| compound | symmetry | case | lab value | functional | remark | result |
|---|---|---|---|---|---|---|
| MgIr2Ge2 | P4/nmm, No. 129 | - | - | r²SCAN | - | ΔH_f -0.38 eV per atom |
| CuPS3 | P4_2/mnm, No. 136 | - | - | r²SCAN | - | shear modulus μ 15.6 GPa; Young modulus 40.3 GPa; Poisson's ratio 0.29; ρ 3.00 g/cm3; bulk modulus −V(∂P/∂V) 27.3 GPa; universal anisotropy factor A_U 0.82 |
| ordered MgSi0.25Ge0.75N2 | P1, No. 1 | - | - | optB88-vdW | - | electron effective mass 0.29 m₀ |
| Fm-3m PrH2(111) on P-4m2 InGaAs2(112) [zincblende (110)] | - | - | - | r2SCAN+rVV10 with HSE06 band edges | this method failed a lab check: a barrier's change between two metals on one substrate; 4f levels left out | Φ_Bn -0.0913 eV; Φ_Bp 0.650 eV |
| L12 Mn3Ge | - | +2.4% strain along [001], no Poisson relaxation | unstrained Mn3Ge (Pm-3m): ordered moment 0.87 μB (powder, for Mn, saturation magnetisation per Mn) | WC | - | density of electronic states g(E) within roughly 0.2 eV on either side of the Fermi level 1.135 states/eV per atom; ⟨v_F⟩ 1.382 10⁵ m/s; spin polarization near E_F -57.54 %; maximum site-projected spin moment 2.387 μ_B |
| TiNbCo4Al2 | P-4m2, No. 115 | neutral Nb vacancy defect (Vac_Nb), 32-atom host supercell | - | HSE12s | - | density of electronic states g(E) within roughly 0.4 eV on either side of the Fermi level 0.541 states/eV per atom |
| MgNb3Ru4 | I4/mmm, No. 139 | - | - | r²SCAN | - | resistivity ρ_a at T = 300 K 42 micro-ohm cm; resistivity parallel to c at 300 K 74 micro-ohm cm |
| CsIn3O5 | Pnma, No. 62 | - | - | r²SCAN | - | phonon cut-off frequency ν_max 639 cm⁻¹; phonon band centre 283 cm⁻¹; first-moment Debye temperature 543 K; maximum phonon gap width Δω_max 0 cm⁻¹; energy of zero-point lattice vibrations 52.6 meV per atom; specific heat at constant volume at 298 K 0.334 J/g·K |
| HfW3Fe8 | P3m1, No. 156 | - | - | r²SCAN | - | Hf-site V_zz 0.59 ×10²¹ V/m²; EFG asymmetry parameter η at the Hf site 0.00; Hf quadrupolar coupling constant C_Q (absolute value) 48.4 MHz; highest-frequency Hf NQR line 10.4 MHz |
| RhGe | Pnma, No. 62 | - | - | derived from r2SCAN and from the RPA on formation and cohesion (on r2SCAN's orbitals) | - | absolute deviation of the functional's formation energy E_f from the RPA value 0.028 eV per atom |
| Li2MnCl5 | Cm, No. 8 | - | - | r2SCAN+U shifted to the HSE06 gap | - | principal refractive index at 589 nm (axis inclined 9° to c) 1.68; refractive index (589 nm, nearly ⊥ bc plane) 1.97; refractive index along the b axis at 589 nm 1.97 |
| Zn4InGaO7 | P6_3/mmc, No. 194 | - | - | GGA-PBEsol | - | lowest zone-centre optic mode frequency (negative when imaginary) 25.06 cm⁻¹ |
| CaWN2 | P2_1/m, No. 11 | - | - | r²SCAN | - | volume 11.5 Å³/atom |
| amorphous zirconium titanium hafnium oxide (Zr0.67Ti0.21Hf0.12O2) | - | - | - | r2SCAN+rVV10 | a learned potential made the glass | mass density 5.664 g/cm3; Young modulus 138.938 GPa; cation coordination number (mean) 6.375; mean bond length ⟨d⟩ 2.095 Å; energy of formation -3.593 eV per atom |
| Li2CaGeSe4 | I-42m, No. 121 | - | - | r2SCAN shifted to the HSE06 gap | - | long-wavelength index of refraction 2.38; clamped-ion dielectric permittivity ε(∞) 5.67; refractive index n (λ = 589 nm) 2.53; long-wavelength refractive-index anisotropy 0.046; optical anisotropy Δn (589 nm) 0.060; photon energy hν at the 1 per micron onset of direct absorption 3.23 eV |
| Ru2Si on Si(001), with segregated Te | - | - | - | r²SCAN | - | interfacial energy γ 0.12 J/m² |
| TaCu2Zn | P4mm, No. 99 | - | - | r²SCAN | - | electron occupation of the 5d subshell per tantalum atom 4.4; barycentre of the filled part of the Ta 5d band referenced to the Fermi energy -2.16 eV; electron occupation of the 3d subshell per copper atom 9.7; barycentre of the filled part of the Cu 3d band referenced to the Fermi energy -3.16 eV; electron occupation of the 3d subshell per zinc atom 9.9; barycentre of the filled part of the Zn 3d band referenced to the Fermi energy -7.45 eV |
| beta-Tl2TeO3 | - | - | - | r2SCAN+rVV10 | - | hull distance 0.0 meV per atom; crystal binding energy relative to isolated atoms 3.65 eV per atom; ρ 8.22 g/cm3; energy of formation including the spin-orbit interaction -0.963 eV per atom |
| monolayer MoSe2/Pd(110) interface | - | - | - | r2SCAN+rVV10 | - | rigid work of separation 1.41 J/m²; interlayer distance 2.23 Å; contact work function 4.82 eV; shift of the vacuum level caused by the 2D overlayer -0.0862 eV |
| Pb3Pa2Se8 | C2/m, No. 12 | - | - | r2SCAN+rVV10 | - | volume 31.4 Å³/atom |
| V6PdGe | Pm-3, No. 200 | - | - | r²SCAN | - | DOS at the Fermi level 1.15 per eV per atom |
| Cs4PbCl6 | R-3c, No. 167 | hole-type charge carriers | - | r2SCAN+SOC | The holes are so heavy that they may hop rather than move in bands, which the calculation assumes | Seebeck coefficient (1e+18 cm⁻³ doping, 300 K) 744 μV/K; Seebeck coefficient (1e+19 cm⁻³ doping, 300 K) 546 μV/K; Seebeck coefficient (1e+20 cm⁻³ doping, 300 K) 347 μV/K; Seebeck coefficient (1e+21 cm⁻³ doping, 300 K) 142 μV/K |
| CeCuPb | P6_3/mmc, No. 194 | - | - | LDA+U | - | density of electronic states g(E) within roughly 0.2 eV on either side of the Fermi level 3.471 states/eV per atom; spin polarization near E_F 83.01 %; maximum site-projected spin moment 0.761 μ_B |
| Cu2SO4 | C2/c, No. 15 | - | - | r²SCAN | - | volume 13.0 Å³/atom |